DFT results

compound & symmetry & case & theory & remark & result & lab value \\
\hline
wurtzite CdTe & P6$_3$mc & - & HSE06 & - & calculated smallest direct gap 1.541 eV; orientationally averaged effective hole mass (harmonic average) 0.271 m_0 & CdTe (P63mc): band gap 1.47 eV (film, UV-Vis absorption); CdTe (zincblende, F-43m): hole mass 0.66 m_e \\
Co1 Ru1 Ta1 Zn1 & F$\bar{4}$3m & - & HSE06 & doubtful & calculated smallest direct gap 0.243 eV & - \\
As4 Ca2 Cs1 Rb3 Sr2 & Fmm2 & at 1 GPa & r²SCAN & - & calculated smallest direct gap 1.797 eV & - \\
F3 Hg1 Na1 & R3c & (11$\bar{2}$0) slab, 8.8 Å film & r2SCAN+D3(BJ)-ATM & - & calculated smallest direct gap 2.680 eV & - \\
Al1 La2 Lu1 O6 & Pm & - & HSE06@PBE & - & calculated smallest direct gap 5.165 eV & - \\
K2 S3 Se1 Ta2 & P3m1 & - & WC & - & calculated smallest direct gap 1.161 eV & - \\
ordered Sc$_{0.25}$Al$_{0.75}$N & Amm2 & -1.6% uniaxial strain along [010] & HSE06 & - & calculated smallest direct gap 4.392 eV & - \\
Hf1 Pt1 S2 Se2 & C2/m & - & HSE06 & - & calculated smallest direct gap 1.343 eV; orientationally averaged effective hole mass (harmonic average) 0.368 m_0 & - \\